DFT results

| formula | symmetry | system | method | remark | result | experimental value |
|---|---|---|---|---|---|---|
| In6Ba4O13 | Iba2, No. 45 | electrons in the conduction band | HSE06 + SOC | - | Seebeck coefficient at 300 K (doping 1e+18 per cm³) -338 μV/K; Seebeck coefficient at 300 K (doping 1e+19 per cm³) -155 μV/K; Seebeck coefficient at 300 K (doping 1e+20 per cm³) -42 μV/K | - |
| Bi2SrO6 | P63/mcm, No. 193 | - | HSE06 hybrid DFT | - | theoretical band gap 2.60 eV | Bi2SrO6 (PbSb2O6 type, P-31m): band gap = 1.93 eV |
| Ni2Tb3B2N3 | I4/mmm, No. 139 | (001) surface plane | r2SCAN meta-GGA | on the second side of (001), C next to Tb, H to N and Tb | barrier to splitting adsorbed CH4 in r2SCAN 0.93 eV; barrier to splitting gaseous CH4 in r2SCAN 0.806 eV; transition-state energy for splitting CH4 in r2SCAN 0.81 eV | - |
| LiSnSbCl6 | P312 | - | r2SCAN+rVV10 | - | electron effective mass 0.76 m_e | - |
| cubic ReO3 | Pm-3m, No. 221 | - | r2SCAN meta-GGA | - | theoretical band gap with spin-orbit coupling 0.00 eV | band gap = 0 eV (a metal, no gap) |
| RbRhSeS | R3m | - | r2SCAN meta-GGA | - | electron density of states mass 1.4 m_e; effective density of conduction states at 300 K 4.2e+19 per cm³; distance to the next conduction band 0.94 eV; hole mass 1.3 m_e; hole density of states mass 5.1 m_e; effective density of valence states at 300 K 2.9e+20 per cm³ | - |
| La3Rh2Pd2Ge4 | Immm | - | r2SCAN meta-GGA | - | nearest neighbours (Rh–Ge) 2.45 Å; nearest neighbours (Ge–Ge) 2.51 Å; nearest neighbours (Pd–Ge) 2.51 Å; nearest neighbours (La–Ge) 3.24 Å | - |
| PuLiCsSe3 | Cmcm, No. 63 | - | r2SCAN+rVV10 | - | energy above hull 0.0 meV/atom; cohesive energy 3.98 eV/atom; density 5.81 g/cm³; formation energy with spin-orbit coupling -1.617 eV/atom | - |
| Sr2SnGeN | P21/m | - | r2SCAN+rVV10 | - | formation energy -0.75 eV/atom | - |
| CaF2-type NiSi2 | - | - | r2SCAN meta-GGA | - | mean energy of a set of vacancies 0.70 eV | - |
| Ga3Rh2Ca | P6/mmm, No. 191 | - | r2SCAN meta-GGA | - | mean Bader charge (Ca) 1.41 e; mean Bader charge (Rh) -0.94 e; mean Bader charge (Ga) 0.15 e | - |
| Li4O3H3I | P21/m, No. 11 | - | HSE06 hybrid DFT | - | theoretical band gap 5.61 eV | - |